First-principles data

PBE0 predicts that MgBe₂N₂ in P-3m1 (-1% strain applied along the [0001] axis) has a calculated bandgap of 6.20 eV.
DFT-r2SCAN gives Zr₂Re₄Os₃ in Immm a calculated bandgap of 0.00 eV.
DFT-HSE06 predicts that SnOsS in Pmn2₁ has a calculated bandgap of 1.13 eV.
GW (G0W0@PBE) predicts that GaN ((0001) plane strained biaxially by -2.25%) has a calculated bandgap of 3.23 eV. As measured, unstrained GaN (2H, P63mc) has a band gap of 3.4 eV.
an optimally tuned hybrid with spin-orbit coupling gives GeSiO₄ in I-4 a calculated bandgap of 9.06 eV.
DFT-r2SCAN gives Na7Pd2As in C2/m a calculated bandgap of 0.00 eV.
DFT-HSE06 gives Ca₃SbBO₃ in P6₃/mmc a calculated bandgap of 2.89 eV.
DD-RSH-CAM with spin-orbit coupling predicts that BaCdSiTe₄ in I-4 has a calculated bandgap of 1.30 eV.
DFT-r2SCAN predicts that GeH in I2₁3 has a calculated bandgap of 2.94 eV.
PW91 predicts that YIn3N4 in Pmmm has a calculated bandgap of 0.00 eV.
DFT-PBE predicts that Al₂PAs in R-3m ((0001) plane strained biaxially by +2%) has a calculated bandgap of 0.00 eV.
DFT-r2SCAN gives PbSiCSe in R3m (at p = 2 GPa) a calculated bandgap of 0.89 eV.
DFT-HSE06 gives Cs₂AgCl₄ in P4/mmm a calculated bandgap of 1.71 eV.
DD-r²SCANH with spin-orbit coupling gives Li₃BaCuSe₃ in Pmm2 a calculated bandgap of 2.34 eV.
r²SCAN+rVV10 gives Mn₃Ni₄Be₂Tl in I4/mmm a calculated bandgap of 0.00 eV.
DFT-r2SCAN predicts that Ca6YIr2 in C2/c has a calculated bandgap of 0.00 eV.
DFT (LDA) gives In₅Ga₃Se₈ in P3m1 a calculated bandgap of 0.19 eV.
DFT-HSE06 predicts that Cs2SnI2Br4 in Imm2 has a calculated bandgap of 1.37 eV. Measurements on Cs2SnI2Br4 (alloy, Fm-3m) find a band gap of 1.63 eV (film, from diffuse reflectance spectra).
DFT-HSE06 gives Tl2Cd3Cl8 in R-3m a calculated bandgap of 4.61 eV.
DFT-HSE06 predicts that CsPb2F5 in P-3m1 has a calculated bandgap of 5.01 eV.
DFT-PBEsol predicts that Al2CuSn in P4mm has a calculated bandgap of 0.00 eV.
DFT-HSE06 gives pyrite-type PtBi₂ a calculated bandgap of 0.00 eV. As measured, it has a band gap of 0 eV (a metal, no gap).
PBE0@PBE gives Ge3Si7 in Cm (+1% biaxial strain in the (100) plane) a calculated bandgap of 1.58 eV. In experiments on Si0.7Ge0.3 (alloy, amorphous), the optical gap is 1.5 eV (film, hydrogenated (a-SiGe:H), Tauc plot).
PBE+D3 predicts that Ga₂S₃ in R-3c has a calculated bandgap of 0.57 eV. As measured, Ga2S3 (α, monoclinic, Cc) has an optical gap of 3.44 eV.